Calculated properties

| Formula | Symmetry | observed | Theory | Remark | Result |
|---|---|---|---|---|---|
| monoclinic KI₂O₅F | Cm, #8 | - | DD-r²SCANH with spin-orbit coupling | - | excess of the least direct gap over the band gap by DD-r2SCANH 0.03 eV |
| InAlP2 | P3m1 | - | DFT (PBEsol) | without LO-TO splitting | top optical phonon 410 cm⁻¹ |
| Cu₂O:Na ([Na] = 10^18.5 cm⁻³, growth temperature 850 °C, anion share 1) | - | - | VASP (PBEsol) | - | acceptor level 0.145 eV |
| rhombohedral Y₂Th₂O₇ | R3̄m, #166 | - | DFT (r2SCAN) | - | volume 14.2 Å³ per atom |
| rhombohedral GeSe | - | GeSe (Pnma): bulk modulus 37.9 GPa | RPBE | doubtful: it relaxed to a cell whose proportions differ from the given one's by over 8% | bulk modulus 24 GPa |
| trigonal LiScS₂ | P3m1, #156 | - | DFT (r2SCAN) | - | net moment 0.00 μB per atom |
| Ag | - | a = 4.092 Å (polycrystal, X-ray diffraction), density 10490 kg/m³ (>99% pure) | DFT (PBEsol) | - | lattice constant a 4.057 Å; density 10.73 g/cm³; mean distance to the nearest neighbour 2.869 Å; mean distance from Ag to its 12 nearest neighbours 2.869 Å |
| trigonal Sn₃S₄Se₂ | P3̄m1, #164 | - | PW91 | - | calculated widest gap near the Fermi level 0.499 eV; calculated gap between filled and empty levels 0.499 eV |